AlCoZr [Cmcm] / DFT-PBE / calculated electronic band gap 0.00 eV
VScSiGe [Pmc2_1], (0 1 0)-oriented surface, film 10.1 angstroms in thickness / DFT-PBEsol / density of states within about 0.2 eV of the Fermi energy 1.045 states/eV per atom
FeLu2CF2 [Immm] / r²SCAN+rVV10 / V/N 13.6 Å3/atom
Mn2LaB2 [I4/mmm] / DFT-r2SCAN / energy of the lowest non-ferromagnetic order relative to the ferromagnetic state 36 meV per magnetic atom
Mn2CuPbAgTe4 [Cmc2_1] / DFT-r2SCAN / V/N 29.7 Å3/atom
PaON [F-43m] / r²SCAN+rVV10 / ρ 11.09 g/cm³ / energy relative to competing phases 13 meV per atom / cohesive energy (E_coh) 7.90 eV/atom
SnAsTe [R-3m] / rVV10 / ρ 5.51 g/cm³ / density of states at the Fermi energy 0.09 per eV per atom
ScC2 [P6/mmm] / PET-OMAD-S (machine-learned potential) (remark: doubtful: it relaxed to a cell whose proportions differ from the given one's by over 8%) / V/N 8.3 Å3/atom
LiBGeO4 [I-4], (001) in-plane biaxial strain of +0.8% / r²SCAN+rVV10 / average electron effective mass 0.58 mₑ
thallium indium disulfide-II / DFT (LDA) / calculated minimum vertical band gap 0.932 eV [experiment: TlInS2 (layered, C2/c): smallest direct gap = 2.58 eV (10 K, absorption and reflection spectroscopy)]
Be2CuNi [P4/mmm] / DFT-r2SCAN / charge-current spin polarization Pj (majority spin positive) 0.0 % / minimum plasma frequency over all directions 6.58 eV / ħω_p (largest principal component) 6.94 eV / mean ρλ 8.5 10⁻¹⁶ Ω m² / resistivity × electron MFP, best axis 8.0 10⁻¹⁶ Ω m² / ρλ along the worst axis 9.5 10⁻¹⁶ Ω m²
beta-manganese dioxide / DFT-r2SCAN / ρ 5.25 g/cm³ / energy relative to competing phases -98 meV per atom / cohesive energy (E_coh) 4.98 eV/atom [experiment: density = 5 g/cm³ (pyrolusite, specific gravity), cohesive energy = 4.4716 eV per atom (tetragonal, 0 K)]